Computed values

According to DFT-r2SCAN, Sc4Rh2PdCu [R-3m] has a V_zz at the Rh nucleus of -0.68 ×10²¹ V/m², a Rh quadrupolar asymmetry parameter η_Q of 0.00, a V_zz at the Pd nucleus of -0.77 ×10²¹ V/m², a Pd quadrupolar asymmetry parameter η_Q of 0.00, a Pd quadrupolar coupling constant C_Q (absolute value) of 12.2 MHz and a Pd NQR frequency ν_NQR (highest line) of 3.67 MHz.
At the DFT-r2SCAN level, BaZr(AsO4)2 [C2/m] shows a minimum arsenic–oxygen bond distance d_min of 1.66 Å, a minimum zirconium–oxygen bond distance d_min of 2.04 Å and a minimum barium–oxygen bond distance d_min of 2.79 Å.
According to r²SCAN+rVV10 with HSE06 band edges, Au(001) in contact with baddeleyite-type ZrO2(001) has a barrier height Φ_Bn of 1.71 eV. Experiment gives Au on ZrO2 a Schottky barrier for electrons of 3.5 eV (ALD film on (100) Si, internal photoemission).
At the DFT-r2SCAN level, MgCuGa [P-62m] shows a 11 component of the elastic stiffness tensor in Voigt notation of 166 GPa, a 12 component of the elastic stiffness tensor in Voigt notation of 46.4 GPa, a 13 component of the elastic stiffness tensor in Voigt notation of 60.1 GPa, a 33 component of the elastic stiffness tensor in Voigt notation of 95.1 GPa and a 44 component of the elastic stiffness tensor in Voigt notation of 40.2 GPa.
At the DFT-PBEsol level, BaSr2MgO [P4/mmm] shows a formation energy from the elements of -1.08 eV atom⁻¹.
At the DFT-r2SCAN level, Pd15PtSn4 [P4/mmm] shows a Fermi-level DOS including spin-orbit effects of 0.42 per eV per atom.
At the DFT-HSE06 level, the (110) surface plane of ordered TiIn0.8Ga0.2 [P4/mmm] (6.2 Å thick film) shows an electron work function of 4.26 eV.
According to DFT-PBEsol, MgZn2O3 [Immm] has a calculated E_g of 0.56 eV. In experiments on MgZn2O3 (alloy, P63mc), the band gap is 3.99 eV (film, optical transmission).
At the r²SCAN + SOC level, holes in the valence band of Sr3Ga2N4 [Pnna] shows a maximum S²σ/τ at 300 K of 13 ×10¹⁰ W/(m K² s) and a maximum S²σ/τ at 900 K of 17 ×10¹⁰ W/(m K² s).
At the PET-OMat-S (machine-learned potential) level, Co4Al3Si [R3] shows a lowest zone-center optical phonon frequency (negative if imaginary) of 156.2 cm-1.
According to r²SCAN+rVV10, Sr4P [Pm-3m] has a ⟨V_Bader⟩(Sr) of 44.3 Å^3 and a ⟨V_Bader⟩(P) of 47.7 Å^3.
According to r²SCAN with HSE06 band edges, a ZrOs/AlGaN2(10-10) Schottky junction (remark: this method failed its lab check) has a barrier height Φ_Bn of 1.01 eV and a barrier height Φ_Bp of 3.18 eV.
According to r²SCAN with HSE06 band edges, a magnesium dopant on an indium site in InSbO4 (indium antimonate) [P21/c] (under the most favorable growth conditions for the defect) (remark: further charges may be stable) has an energy of defect formation with the Fermi level at the gap centre of 1.48 eV.
At the DFT-r2SCAN level, LiSr2BiO [P4/mmm] shows a formation energy from the elements of -1.73 eV atom⁻¹.
According to DFT-r2SCAN, the (100) surface plane of Ca4Ru2O9 [P21/c] (top layer a half layer of Ca, then O and Ca) has a μ_loc (topmost Ru atoms) of 1.37 Bohr magnetons.
According to r²SCAN with hybrid band edges, a-Ba0.7Si0.3O0.95N0.24/GaN (remark: a learned potential made the glass; this method failed a lab check: barrier for electrons) has a conduction-band offset ΔE_c (Ba0.7Si0.3O0.95N0.24 relative to GaN) of 0.981 eV.
According to DFT-r2SCAN, AgIn4 [I4/m] has a density of 7.90 g/cm³.
At the r²SCAN with HSE06 band edges level, a lithium dopant on a calcium site in distorted perovskite calcium hafnium sulfide (under the most favorable growth conditions for the defect) (remark: further charges may be stable) shows a defect formation energy at the valence band maximum (q = +3) of 0.45 eV, a defect formation energy at the valence band maximum (q = +1) of 1.25 eV and a defect formation energy at the valence band maximum (q = -1) of 1.72 eV.
At the r²SCAN+U level, Rb2CuCdF6 [Cmmm] shows a formation energy from the elements of -2.55 eV atom⁻¹.
At the DFT-r2SCAN level, YMgAlGe2 [P3m1] shows a T_c using a Morel–Anderson pseudopotential μ* of 0.10 of 0.00 K and a T_c using a Morel–Anderson pseudopotential μ* of 0.16 of 0.00 K.
According to DFT-r2SCAN, Ni2CuSn4 [R-3m] has a volume of 18.6 Å³/atom.
According to r²SCAN+SOC, Pt6CdAg3 [Pm] ((010) in-plane biaxial strain of +2.25%) has a D(E) averaged from about 0.2 eV below to about 0.2 eV above E_F of 0.551 states/eV per atom.
According to DFT-HSE06, GdIn3S6 [P21/m] has a calculated E_g^dir of 2.11 eV.
At the DFT-r2SCAN level, NbWIr6 [P4/mmm] shows a N_4d(E_F) of Nb in states/(eV·Nb atom) of 0.36, a N_5d(E_F) of W in states/(eV·W atom) of 0.45 and a N_5d(E_F) of Ir in states/(eV·Ir atom) of 0.36.
According to DFT-r2SCAN, LaGdOs2P2O2 [P4mm] has an occupation n_2p per O atom of 4.7 and a mean energy of the filled oxygen 2p states measured from the Fermi level of -4.03 eV.
At the r²SCAN with HSE06 band edges level, the beryllium vacancy in B3 beryllium selenide (remark: further charges may be stable) shows a no. of unpaired electrons for defect charge -1 of 1 and a no. of unpaired electrons for defect charge -2 of 0.00.
According to r²SCAN with HSE06 band edges, the nitrogen vacancy in Ba3NF3 [P21/m] (remark: further charges may be stable) has an E_ZPL (hole capture, initial charge +1) of 1.49 eV, a relaxation energy for hole capture in charge state +1 of 0.62 eV, an average phonon energy for hole capture in charge state +1 of 32 meV, a lower bound on the Huang–Rhys factor S for hole capture in charge state +1 of 19.1, a classical barrier ΔE_b for non-radiative hole capture in the +1 charge state of 0.31 eV and a luminescence band maximum for radiative capture of a hole by the defect with charge +1 of 0.87 eV.
According to r²SCAN+rVV10, monoclinic Ta2Se3(10-1) on a rhombohedral InSe(0001) substrate has a minimum distance across the interface d_min of 3.39 Å and an interface dipole of 0.05 eV.
According to DFT-r2SCAN, EuRhSiN [P4/nmm] has a largest on-site spin moment (sphere-integrated) of 6.48 Bohr magnetons.
According to r²SCAN with HSE06 band edges, a niobium dopant on a hafnium site in rutile hafnium(IV) oxide has an acceptor ionization energy (0/−1) of 4.24 eV, a trap level E_t − E_v (−1/−2) of 4.91 eV and a trap level E_t − E_v (−2/−3) of 5.42 eV.
According to r²SCAN+rVV10, the (20-1) surface plane of C14H16Ag2F6N6O8S2 [C2/m] (top layer F, then C, 2 F, 2 O, S, 2 H, OH, O, H, 2 H, CH2 and 3 C, from the bulk band edges) has a surface IP of 5.93 eV.
According to DFT-HSE06, NaMnPaN3 [C2/m] has a calculated E_g^dir of 1.52 eV and a calculated band gap including spin-orbit coupling of 1.37 eV.